Calculated properties

HfSeS (space group P3m1, #156), 2D sheet, 1 monolayer
functional: PBE+D3(BJ)
cleaving energy: 0.4 J/m²

ordered AlP₀.₇₅As₀.₂₅ (space group R3m, #160)
functional: HSE06
calculated VBM–CBM gap: 2.0 eV

NaCl-type sodium bromide
functional: GGA-PBEsol
bulk modulus B0: 22 GPa
measured: bulk modulus 19 GPa (cubic, polycrystal, 293 K)

ReNa₂Cl₆ (space group P1̄, #2)
functional: r2SCAN+rVV10
mass density: 3.53 g/cc
E_hull (compound itself excluded from the hull): 100 meV atom⁻¹
crystal binding energy relative to isolated atoms: 3.41 eV/atom

RbF·H₂O (space group Imm2, #44)
functional: r2SCAN+rVV10
mass density: 2.77 g/cc
crystal binding energy relative to isolated atoms: 3.63 eV/atom

GaZn₂CuS₄ (space group Pmn2₁, #31)
functional: r²SCAN
calculated VBM–CBM gap: 1.9 eV

GaRh₄Li₃ (space group Im3̄m, #229)
functional: r²SCAN
largest site-resolved magnetic moment: 0.09 μ_B
saturation magnetization: 0.04 T
magnitude of the spin polarisation P at the Fermi energy: 10 %
energy by which FM order is favored over the best competing order: 0.0 meV per magnetic atom

Cd3F2Br2Cl2 (space group Fmmm)
functional: GGA-PBEsol
mean interatomic distance between chlorine and its 3 nearest neighbouring atoms: 2.616 Å

zinc silicon nitride (space group P3m1, #156), -1% equibiaxial strain in (0001)
functional: PBE+D3(BJ)
volume per atom: 10 A^3/atom

FeOF (space group P42/m)
functional: r2SCAN+U
mass density: 4.61 g/cc
E_hull (compound itself excluded from the hull): 2 meV atom⁻¹
measured: FeOF (rutile, P42/mnm): density 4.56 g/cm³ (X-ray density, X-ray cell)

IrNaGe₄ (space group I4/mcm, #140), spin polarization neglected
functional: r²SCAN
volume per atom: 20 A^3/atom

BaAuPb (space group P-6m2)
functional: LDA
ΔEf: -0.6 eV/atom

InB₃N₄ (space group P4̄3m, #215)
functional: HSE06
calculated VBM–CBM gap: 4.7 eV

Co₃HfB (space group P4/mbm, #127), double counting: fixed, kelvin: 600
functional: PBEsol+DMFT at 600 K with a fixed double counting
magnetic-ion contribution to the states at the poorer edge of the DMFT gap (0 if there is no gap or a wide band sets it): 0.0 %

Cs2PdI2Cl4 (space group I4/mmm)
functional: r²SCAN
volume per atom: 34 A^3/atom
measured: volume 33.15 Å³/atom (diffraction)

SnF₃ (space group Fm3̄m, #225)
functional: r2SCAN with independent particles and HSE06's gap, at long wavelengths
static birefringence Δn (IPA): 0.000
index of refraction n(λ → ∞) at the independent-particle level: 1.54